| Crystal | Space group | Case | Theory | Remark | Result | measured |
|---|---|---|---|---|---|---|
| CsNaS | R-3m | - | vdW-DF | doubtful | orientationally averaged effective hole mass (harmonic average) 3.663 m_e | - |
| Pd2Zn5 | #15 | - | DFT (r2SCAN) | - | unscreened intraband plasma energy 6.63 eV; lowest of the three principal unscreened plasma energies 5.92 eV; position of the lowest plasmon resonance 11.39 eV; plasmonic quality factor −ε_1/ε_2 at 633 nm 1.3; α_s (opaque sample) 26 %; luminous transmittance of a 10 nm thick film 37 % | - |
| Ba11Sb10 | Immm | - | r2SCAN+rVV10 | - | total DOS at the Fermi energy calculated with SOC 0.03 per eV per atom | - |
| Ba2VSe4 | #11 | - | r2SCAN+rVV10 | may be too low, without LO-TO splitting | highest phonon frequency ω_max 377 1/cm | - |
| PtCuZn | Imm2 | - | DFT (r2SCAN) | - | interband contribution to ε_2 at 0.5 eV 20; interband contribution to ε_2 at 0.75 eV 19; interband contribution to ε_2 at 1 eV 22; interband contribution to ε_2 at 1.25 eV 18; interband contribution to ε_2 at 1.5 eV 17; interband contribution to ε_2 at 2 eV 16 | - |
| KPuVCl6 | #163 | - | r2SCAN+U+rVV10 | - | separation of the two highest valence bands in the VBM spin channel 0.00 eV; energy offset to the valence-band maximum of the other spin channel 2.63 eV | - |
| AgAlSe2 | #156 | - | PET-OMAD-S (machine-learned potential) | - | atomic volume 20.9 Å^3/atom | AgAlSe2 (I-42d): volume 23.83 Å³/atom (diffraction) |
| Sr3Ga2O6 | #139 | (103) slab, terminated by 2 O, with Ga and Sr beneath, from the bulk band edges | DFT (r2SCAN) | - | surface ionization energy 4.88 eV | - |
| NaCdSb | #62 | electron transport | HSE06 with spin–orbit coupling | - | largest ratio of power factor to scattering time at room temperature 7.3 ×10¹⁰ W/(m K² s); largest ratio of power factor to scattering time at 600 K 29 ×10¹⁰ W/(m K² s); largest ratio of power factor to scattering time at 900 K 62 ×10¹⁰ W/(m K² s) | - |
| Ta4N5 | #87 | single silicon impurity atom | DFT (r2SCAN) | it replaces Ta; with a chemical potential of -1.7 eV for the replaced atom | enthalpy of dissolution of the solute from its elemental form 1.13 eV | - |
| polar orthorhombic HfO2 | - | interstitial ruthenium diffusion, 1+ charge state, unpaired electrons: 1 | hybrid DFT (HSE06) | this method missed its lab check | ΔE_m ([0 0 1] direction) 2.54 eV | - |
| Cd4Zn4Se7Te | #156 | - | MACE-MPA-0+D3(BJ) (machine-learned potential) | without LO-TO splitting | highest Γ-point phonon frequency 228 1/cm | - |
| LiDyW2O8 | #13 | - | DFT (r2SCAN) | - | percent change in lattice parameter a per 1% change in volume 0.08; relative change in lattice constant b (%) for a volume expansion of 1% 0.81; % change in c per 1% change in cell volume 0.38 | - |
| KLiBaZnF6 | F-43m | - | DFT (r2SCAN) | - | total magnetic moment per atom 0.00 μB per atom | - |
| C17H14N2O2 | #2 | - | r2SCAN+rVV10 | - | electron effective mass m* 13.00 m_e | - |
| Cs4CuAgAs2 | C2/m | at 300 K | r2SCAN+rVV10 | - | phonon thermal conductivity in the a direction inside one 100 nm grain 0.59 W/(m·K); lattice thermal conductivity along the b axis within a single 100 nm grain 0.60 W/(m·K); lattice thermal conductivity along the c axis within a single 100 nm grain 0.68 W/(m·K) | - |